Simulation summary

LaNRh₂Si₂ (space group I4/mmm, no. 139), (100) biaxial strain, ε = +1.5% | r2SCAN | lattice parameter c 11.90 Å | volumetric mass density 7.140 g/cc | mean NN distance 2.130 Å | shortest La–neighbor distance in the first coordination shell 2.848 Å | first-shell La bond distance (max.) 2.848 Å | strain perpendicular to the (100) plane -1.510 %
Ag₂P₄Sr₃Zn₂ (space group P3̄m1, no. 164), (101̄0) biaxial strain, ε = +1.2% | r2SCAN | lattice parameter c 15.57 Å | volumetric mass density 4.883 g/cc | mean NN distance 2.663 Å | shortest Ag–neighbor distance in the first coordination shell 2.477 Å | first-shell Ag bond distance (max.) 2.486 Å | strain perpendicular to the (101̄0) plane -0.701 %
Cl₄CuIn (space group I4̄, no. 82) | r2SCAN | lattice parameter c 10.84 Å | volumetric mass density 3.285 g/cc | mean NN distance 2.325 Å
CuO (space group P4₂/mmc, no. 131), Pb substitutional on Cu, 5% Pb substitution | r2SCAN | lattice parameter c 5.145 Å | average distance from the impurity site to the 4 nearest atoms 2.442 Å | relative variation of the volume per atom 3.242 %
UFeAs2 (space group P4/nmm), +2% uniaxial strain along [100] | PBEsol | lattice parameter c 8.555 Å | volumetric mass density 11.03 g/cc | mean NN distance 2.598 Å | shortest As–neighbor distance in the first coordination shell 2.383 Å | first-shell As bond distance (max.) 2.975 Å | average transverse strain -0.662 %
Ti2Ag5 (space group I4/mmm), +1.5% uniaxial strain along [100] | r2SCAN | lattice parameter c 28.26 Å | volumetric mass density 8.726 g/cc | mean NN distance 2.869 Å | shortest Ag–neighbor distance in the first coordination shell 2.895 Å | first-shell Ag bond distance (max.) 2.942 Å | average transverse strain -0.575 %
ilmenite-type GeMgO₃ (space group R3̄, no. 148), (101̄0) biaxial strain, ε = -3% | HSE06 | lattice parameter c 13.34 Å | volumetric mass density 5.185 g/cc | mean NN distance 1.863 Å | shortest Mg–neighbor distance in the first coordination shell 1.963 Å | first-shell Mg bond distance (max.) 2.181 Å | strain perpendicular to the (101̄0) plane 2.025 % [measured: unstrained GeMgO3 (R-3): a = 4.938, c = 13.743 Å (diffraction); unstrained GeMgO3 (ilmenite, R-3): density 4.97 g/cm³]
AuCuF₆ (space group R3̄, no. 148) | r2SCAN | lattice parameter c 13.70 Å | volumetric mass density 5.547 g/cc | mean NN distance 1.951 Å | shortest Cu–neighbor distance in the first coordination shell 1.943 Å | first-shell Cu bond distance (max.) 1.943 Å
Pb3CdSe2Te2 (space group R-3m), +1.5% biaxial strain in the (11-20) plane | r2SCAN | lattice parameter c 43.85 Å | volumetric mass density 7.763 g/cc | mean NN distance 3.070 Å | shortest Pb–neighbor distance in the first coordination shell 3.092 Å | first-shell Pb bond distance (max.) 3.277 Å | strain perpendicular to the (112̄0) plane -1.566 %
Cs2PbI2At2 (space group I4/mmm), at 1.5 GPa | r2SCAN (remark: doubtful: two programs disagree under PBEsol) | lattice parameter c 18.99 Å
YSi2 (space group P6/mmm) | r2SCAN | lattice parameter c 4.000 Å [measured: a = 3.83, c = 4.14 Å (diffraction)]
CdSnTe₂ (space group P6₃mc, no. 186) | r²SCAN+rVV10 (remark: doubtful: two programs disagree under rev-vdW-DF2) | lattice parameter c 17.21 Å